DFT results

With HSE06 hybrid DFT, we obtain for a (11-20)-oriented As2 Ba1 Ca1 surface in P-6m2, hexagonal (14.2 Å film) a surface energy σ of 0.8 J m-2. Calculations on C14H14N4O6 in P-1 (at 3 GPa) with r2SCAN+D3(BJ) yield a unit cell dimension a of 3.390 Å, a b-axis lattice constant of 7.252 Å, a lattice constant c of 12.18 Å, a crystal density of 1.882 g/cc, an average nearest-neighbor distance of 1.131 Å and a minimum first-shell distance around H of 1.017 Å. In the lab, C14H14N4O6 (P-1) shows a = 3.671, b = 7.603, c = 12.478 Å (single crystal, 100 K, single-crystal X-ray diffraction, on the paper's own axes).